Computed values

[r2SCAN+rVV10] LiHI3 (space group P-1): cohesive energy = 2.18 eV/atom, density = 4.21 g/cm³, formation energy with spin-orbit coupling = -0.509 eV/atom
[DFT (r2SCAN)] Cu5Si (space group Amm2): volume = 11.6 Å³ per atom
[DFT (r2SCAN)] Ga2IrNiLa (space group I-4m2): colour CIELAB (L*) = 76, colour CIELAB (a*) = 3, colour CIELAB (b*) = 3, colour CIELAB (C*) = 4
[r2SCAN + spin-orbit coupling] In3VO7 (space group Cmcm): undoped conductivity over relaxation time (900 K) = 0.00029 ×10¹⁸ per Ω m s
[DFT (r2SCAN)] AuVTi2N (space group P4/mmm): resistivity times mean free path along worst axis = 22.2 ×10⁻¹⁶ Ω m²
[DFT (r2SCAN)] (0 0 1) Ru3Ba4O10 surface (space group Cmce), terminated by a half layer of O, with RuO2 beneath, from the bulk band edges: surface ionization energy = 4.30 eV
[DFT (r2SCAN)] W3VB4 (space group Pmm2): resistivity times mean free path along worst axis = 9.84 ×10⁻¹⁶ Ω m²
[r2SCAN+rVV10] TiNaCsBr6 (space group P312): quadrupole coupling size (Na) = 0.614 MHz, highest NQR line (Na) = 0.307 MHz, field gradient Vzz (Ti) = -0.30 ×10²¹ V/m², field gradient's asymmetry (Ti) = 0.00, quadrupole coupling size (Ti) = 1.76 MHz, highest NQR line (Ti) = 0.378 MHz
[r2SCAN+rVV10] Mg2SeBr2 (space group P-3m1): distance to the next valence band = 0.00 eV
[the study of doping limits (r2SCAN, against HSE06's band edges)] YB3C3 (space group Pm-3n): p-type doping limit above the valence-band top = -1.15 eV, n-type doping limit below the conduction-band bottom = 1.03 eV
[PET-OMat-S (machine-learned potential)] CaCo2As2 (space group P-3m1): energy of formation = -0.51 eV per atom
[DFT (r2SCAN)] TiHfAs2 (space group P-6m2): energy of formation = -1.10 eV per atom
[PBEsol + spin-orbit coupling] L12 lanthanum tristannide: electron phonon coupling lambda = 0.78, three lowest branches share of lambda = 36 %, superconducting temperature = 3.5 K, superconducting temperature anisotropic = 3.8 K, superconducting temperature by McMillan's formula = 3.7 K, superconducting temperature by Allen and Dynes formula = 3.9 K [observed: electron–phonon coupling constant = 0.8 (by McMillan's formula, experimental value quoted from Toxen et al.), superconducting temperature = 6.4 K]
[hybrid DFT (HSE06)] SrCaPb (space group Pnma): calculated least direct gap = 0.64 eV, calculated band gap with spin-orbit coupling = 0.42 eV, density = 5.14 g/cm³, energy above competing phases = -33 meV/atom
[r2SCAN+rVV10] Ag2Sr3 (space group R-3): density = 4.55 g/cm³, energy above competing phases = -2 meV/atom, cohesive energy = 2.65 eV/atom, states at Fermi level = 0.65 per eV per atom
[DFT (r2SCAN)] Zr contact on Si(111): interface energy = -1.34 J/m²
[HSE06 + spin-orbit coupling] monoclinic zirconium dioxide (space group P21/c), mobile electrons: Seebeck coefficient at 300 K (doping 1e+18 per cm³) = -602 μV/K, Seebeck coefficient at 300 K (doping 1e+19 per cm³) = -404 μV/K, Seebeck coefficient at 300 K (doping 1e+20 per cm³) = -213 μV/K, Seebeck coefficient at 300 K (doping 1e+21 per cm³) = -68 μV/K
[DFT (PBEsol)] In2Ni2Ge (space group P-3m1): energy of formation = -0.20 eV per atom
[DFT (r2SCAN)] Zn5Cu2Sr5 (space group C2/m): nearest neighbours (Cu–Zn) = 2.50 Å, nearest neighbours (Zn–Zn) = 2.98 Å, nearest neighbours (Sr–Cu) = 3.19 Å, nearest neighbours (Sr–Zn) = 3.22 Å
[r2SCAN+rVV10] SiO2(110) (I-42d) on SrNiF6(10-10): shortest distance across = 1.64 Å
[DFT (r2SCAN)] (1 0 1) AlGaMn surface (space group P42/mmc), terminated by a half layer of Ga, with Mn beneath: work function = 4.42 eV
[DFT (r2SCAN)] GaNiZr4N2 (space group P-6m2): volume = 15.5 Å³ per atom
[DFT (r2SCAN)] Zn4Pt5Mn (space group P4/mmm): shear modulus = 75.0 GPa, Young's modulus = 199 GPa, Poisson ratio = 0.33, density = 15 g/cm³, hydrostatic bulk modulus = 194 GPa, universal anisotropy index = 0.71
[DFT (r2SCAN)] Sn3Ag5Ba2 (space group Ibam): states at the Fermi level = 0.43 per eV per atom
[DFT (r2SCAN)] ScBiCa2O6 (space group P21/c): static permittivity = 22.0
[SevenNet-0 (machine-learned potential)] Nb2SrBa3O9 (space group P-3m1): lowest optical phonon at the zone centre (negative if imaginary) = -81.86 cm⁻¹
[r2SCAN+rVV10] Ca5Se4Te (space group I4/m): energy of formation = -2.23 eV per atom
[DFT (PBEsol)] Ba5Sb3P (space group Cmc21): highest zone-centre vibration of the computed cell = 250.2 cm⁻¹, energy of mixing from Ba5P4 and Ba5Sb4 in the Cmce structure = 36.63 meV/atom
[DFT (r2SCAN)] largely disordered LuZn gate on Al2O3, interfacial oxygen 2 nm⁻² (remark: a learned potential made the glass): work function of the parted electrode = 3.326 eV, unrelaxed work of separation = 3.873 J/m²
[DFT (r2SCAN)] Ni5MnAs (space group P4/mmm): log moment slope with log volume = 1.43, hydrostatic bulk modulus = 172 GPa
[r2SCAN+rVV10] AuTe2Se (space group C2/m): states at Fermi level with spin-orbit coupling = 0.49 per eV per atom
[DFT-LDA] In4RbI5 (space group I4/m), +0.75% (001) biaxial strain: energy relative to the unstrained cell = 0.718 meV/atom, mean in-plane stress, positive in tension = 0.400 GPa